Computed values

1. TiCoGa₅ [P4/mmm], pH: 7: a Pourbaix diagram (r2SCAN, with tabulated energies of ions and oxides) Pourbaix decomposition energy at pH 7 and 1.23 V 5.09 eV/atom, mole fraction of constituent elements other than O and H leached or evolved as gas at 1.23 V, pH 7 0.00 %, Pilling–Bedworth ratio for the O-containing solids formed at pH 7 and 1.23 V 1.8
2. BiAlCl6 [P21/c]: r2SCAN+rVV10 ω_max 533 cm^-1, average phonon wavenumber 181 cm^-1, Debye temperature from the first moment of the phonon density of states 347 K, largest gap in the phonon spectrum 110 cm^-1, ZPVE 33.6 meV/atom, gravimetric heat capacity at constant volume (298 K) 0.406 J/(g K)
3. BaInF₅ [P2₁/c]: r2SCAN E_f -3.4 eV/atom
4. Ba₃CoN₂O [P4/mmm]: PBEsol lowest zone-centre optic mode frequency (negative when imaginary) 45.73 cm^-1
5. ordered HfSe₁.₅Te₀.₅ [P3m1]: LDA density of states within about 0.2 eV of the Fermi energy 0.200 states/eV per atom
6. Ti₂RhPt [P4/mmm]: r2SCAN density of states at the Fermi level with spin-orbit coupling 0.74 per eV per atom, atomization energy per atom with SOC 5.81 eV/atom
7. Ba₃Pt₂In₉ [Immm]: r2SCAN unscreened plasma frequency 2.98 eV, rms electron group velocity at EF 4.28 ×10⁵ m/s, ρλ 26.5 ×10⁻¹⁶ Ω m², lowest free-carrier plasma energy 2.27 eV, largest intraband plasma frequency 3.35 eV, ρλ product along the best axis 21.6 ×10⁻¹⁶ Ω m²
8. SrW₀.₁Mo₀.₉O₄ [I4₁/a], random substitutional alloy: r2SCAN heat of mixing 0.0 meV/atom, Ω (regular solution model) 0.002 eV per shared site, volumetric mass density 4.85 g/cm³, excess volume relative to Vegard's law 0.0 %
9. BaCuCr₂O₈ [P1̄]: r2SCAN shifted to the HSE06 gap threshold energy for direct absorption of 1 per micrometer 3.24 eV, calculated absorption onset energy minus bandgap 0.07 eV, threshold energy for direct absorption of 10 per micrometer 4.31 eV, linear absorption coefficient (direct transitions, 589 nm) 0.00 per μm, ideal PCE at 0.5 μm absorber thickness (direct transitions only) 1.8 %
10. Zn₃MnF₈ [Cm]: r2SCAN+U one-dimensional rms displacement of Zn atoms at 0 K 0.044 Å, one-dimensional rms displacement of Mn atoms at 0 K 0.047 Å, one-dimensional rms displacement of F atoms at 0 K 0.071 Å
11. PbCl2-type calcium fluoride, point defect Fᵢ: HSE06 (+/0) donor level above the valence band 0.95 eV, (+/0) donor level below the conduction band 9.07 eV, (0/-) acceptor level above the valence band 2.53 eV, (0/-) acceptor level below the conduction band 7.49 eV
12. CdO (cadmium oxide) [P6₃/m]: r2SCAN G 12.0 GPa, Young's modulus 34.2 GPa, Poisson's ratio 0.43, volumetric mass density 5.42 g/cm³, bulk modulus of elasticity 81.1 GPa, universal anisotropy index (5G_V/GR + KV/KR − 6) 0.19; vs experiment: CdO (Fm-3m): bulk modulus = 147 GPa (powder, high-pressure X-ray diffraction); CdO (cubic, Fm-3m): density = 8150 kg/m³ (298 K)
13. Ca₂Rh₃Cu [R3̄m]: r2SCAN C11 203 GPa, C12 105 GPa, C13 70.1 GPa, C33 171 GPa, C44 41.0 GPa, C14 8.0 GPa
14. Co6InAs4 [P-6m2]: r2SCAN E_f 0.0 eV/atom
15. Mg₆Ag₅In [Immm]: r2SCAN (remark: metallic, and in good metals electrons carry most of the heat) bulk modulus divided by modulus of rigidity 2.40, P-wave velocity VP 4.16 km/s, transverse speed of sound 2.15 km/s, average elastic wave velocity vm 2.41 km/s, Debye temperature 271 K, minimal lattice thermal conductivity (k_min) 0.67 W/(m K)
16. tetragonal Y₂BiO₂(001)/monoclinic La₂Si₂O₇(011): r2SCAN+rVV10 minimum atom–atom distance between film and substrate 3.33 Å, interface dipole Δ 1.09 eV